* CoSmGe₂ (space group No. 63): r2SCAN Co-site Vzz 0.60 ×10²¹ V/m², cobalt electric field gradient (EFG) asymmetry parameter 0.80, modulus of the cobalt nuclear quadrupole coupling e²Qq/h 6.08 MHz, highest Co NQR frequency 1.22 MHz
* molybdenum sulfide selenide (space group No. 187), F substitutional on Se (FSe): DD-RSH-CAM (remark: further charges may be stable) (+/0) level relative to the valence band maximum 0.84 eV, (+/0) level's depth below the conduction band minimum 0.18 eV
* silicon-I, Ga–Se defect pair (GaSi–SeSi): HSE06 (remark: at or just beyond a band edge in HSE06) (0/−) level relative to the valence band maximum 1.24 eV, (0/−) level's depth below the conduction band minimum -0.10 eV
* Pt2AuS4 (space group P2/m): r2SCAN RMS atomic displacement (S, a axis, 298 K) 0.084 Å, S rms displacement from equilibrium along b, ⟨u_b²⟩^(1/2), at 298 K 0.079 Å, root-mean-square displacement of sulfur along the c axis at 298 K 0.083 Å
* Mo₂WTe₂Se₄ (space group No. 156): r²SCAN + SOC (remark: The undoped crystal's own electrons and holes change the coefficient by 10 μV/K or more up to 10¹⁹ per cm³ at 600 K and up to 10²⁰ at 900 K, and the second set's often at heavier doping and lower temperature too. Those values, of which some even have their sign reversed, hang on the gap, and on giving electrons and holes the same relaxation time. r2SCAN usually makes a gap too narrow. HSE06 gives these bands a gap of 0.69 eV) undoped electrical conductivity over relaxation time at room temperature 6.8e-05 ×10¹⁸ per Ω m s, undoped electrical conductivity over relaxation time at 600 K 0.037 ×10¹⁸ per Ω m s, undoped electrical conductivity over relaxation time at 900 K 0.35 ×10¹⁸ per Ω m s
* MgBaSiSe₄ (space group No. 11): r²SCAN+rVV10 minimum Si–Se interatomic distance 2.24 Å, minimum Mg–Se interatomic distance 2.57 Å, minimum Ba–Se interatomic distance 3.31 Å
* Mg2OS (space group Pmmn), As substituting for S, 1 in 8: r²SCAN+D3(BJ)-ATM net spin magnetisation per cell 1 μ_B, largest local magnetic moment (spin contribution) 0.391 μ_B
* TaTiGeC (space group No. 187): r2SCAN mean imaginary dielectric constant ε₂ due to interband transitions at wavelengths of 800 to 2500 nm 31
* Ca4ZnO5 (space group I4): r2SCAN vibrational free energy F_vib at T = 50 K 53 meV atom⁻¹, vibrational free energy F_vib at T = 100 K 52 meV atom⁻¹, vibrational free energy F_vib at T = 200 K 42 meV atom⁻¹, vibrational free energy F_vib at T = 298 K 24 meV atom⁻¹, vibrational free energy F_vib at T = 600 K -71 meV atom⁻¹, vibrational free energy F_vib at T = 1000 K -255 meV atom⁻¹
* Cu2GaSbS4 (space group Pmn21), 121Sb Mössbauer spectrum: r2SCAN δ(Sb) relative to InSb -8.17 mm/s, Sb quadrupole coupling constant -2.37 mm/s, Sb-site Vzz 5.40 ×10²¹ V/m², antimony electric field gradient (EFG) asymmetry parameter 0.42
* C₆H₈N₂OS (space group No. 14): r²SCAN+rVV10 formation energy from the elements -0.16 eV atom⁻¹
* beta-NaFeO2-type magnesium silicon nitride, Li substitutional on Mg (LiMg): HSE06 (remark: further charges may be stable) (0/−) level relative to the valence band maximum 0.72 eV, (0/−) level's depth below the conduction band minimum 4.81 eV
* GaHg₂CuS₄ (space group No. 121): HSE06 formation energy from the elements -0.47 eV atom⁻¹
* CoBa₂F₆ (space group No. 139): r²SCAN+U theoretical electronic band gap 3.83 eV
* BiNa₂Cs₄P (space group No. 187): r²SCAN shifted to the HSE06 gap + SOC theoretical absorption threshold measured from the band-gap energy 0.46 eV, direct-transition absorption onset at α = 10 × 10⁴ cm⁻¹ 1.44 eV, direct contribution to the absorption coefficient at 589 nm 33 per μm, maximum theoretical PV efficiency for a 0.5-micrometer-thick absorber (direct absorption only) 6.2 %
* Zn₁₁Y (space group No. 141): r2SCAN Y 4d electron count per atom (filled states) 3.0, EF-referenced center of mass of the occupied Y 4d partial DOS -2.41 eV, Zn 3d electron count per atom (filled states) 10, EF-referenced center of mass of the occupied Zn 3d partial DOS -8.07 eV
* amorphous Hf59Si41 oxide: r²SCAN+rVV10 (remark: a learned potential made the glass) harmonic heat capacity at 500 K 0.425 J g⁻¹ K⁻¹, harmonic heat capacity at 600 K 0.445 J g⁻¹ K⁻¹
* PbSi7C2Ge6 (space group Imm2): r2SCAN lowest zone-center optical phonon frequency (negative if imaginary) 33.82 cm⁻¹
* NbBaO₂N (space group No. 123): HSE06 theoretical Eg^dir 1.04 eV, theoretical band gap including spin-orbit coupling 1.01 eV [measured: NbBaO2N (alloy, Pm-3m): band gap = 1.7 eV]
* LiBaSi (space group No. 194): AM05 formation energy from the elements -0.14 eV atom⁻¹
* EuSrNa₂F₈ (space group No. 119): r2SCAN saturation magnetisation μ_0M_s 0.34 T
* Bi₂WTi₈ (space group No. 12): r2SCAN ρ × λ (worst axis) 97.1 ×10⁻¹⁶ Ω m²
* CuAuAl2Te4 (space group I-4): r²SCAN+rVV10 shear elastic modulus 23.3 GPa, Young's modulus E 61.7 GPa, negative ratio of transverse to axial strain 0.33, mass density 6.06 g/cm³, bulk modulus of elasticity 58.8 GPa, elastic anisotropy index Aᵁ 0.72
* SrLa5Bi6 (space group C2/m): r²SCAN+rVV10 elastic constant C46 17.6 GPa
* Cu2Ge (space group P-62m): r2SCAN ρ × λ (worst axis) 13.3 ×10⁻¹⁶ Ω m²
* gadolinium monosilicide (space group No. 62): r2SCAN imaginary part of the dielectric constant due to interband transitions at 3 eV 13, imaginary part of the dielectric constant due to interband transitions at 5 eV 9.4
* IrCaO₄ (space group No. 4): r2SCAN net magnetization 0.00 μB/atom
* EuPSe₃ (space group No. 14): r²SCAN+rVV10 and HSE06 static dielectric constant ε0 9.3
* SC16 gallium(III) arsenide, p-type carriers: r²SCAN + SOC (remark: The undoped crystal's own electrons and holes change the coefficient by 10 μV/K or more up to 10¹⁹ per cm³ at 300 K, up to 10¹⁹ at 600 K and up to 10²⁰ at 900 K, and the second set's often at heavier doping and lower temperature too. Those values, of which some even have their sign reversed, hang on the gap, and on giving electrons and holes the same relaxation time. r2SCAN can close a real gap) thermopower S with 1e+18 carriers/cm³ at 600 K -64 μV K⁻¹, thermopower S with 1e+19 carriers/cm³ at 600 K 40 μV K⁻¹, thermopower S with 1e+20 carriers/cm³ at 600 K 155 μV K⁻¹, thermopower S with 1e+21 carriers/cm³ at 600 K 59 μV K⁻¹
* TcReS₄ (space group No. 2): r²SCAN+rVV10 in-plane me* 0.93 m0, electron density-of-states effective mass 1.9 m0, CB effective density of states at room temperature 6.5e+19 cm^-3, gap to the next-higher conduction band 0.45 eV, hole effective mass mp* 1.2 m0, effective mass of holes within the layers 1.4 m0
* Ba11Cd8Bi14 (space group C2/m), gap: HSE06: Meep, on r²SCAN mask-induced best-focus difference between two pitches 15.0 nm, contrast for dense lines and spaces on the mask 93.4 %
* CuAgZn (space group No. 107): r²SCAN+SOC volume per atom 14.1 Å^3/atom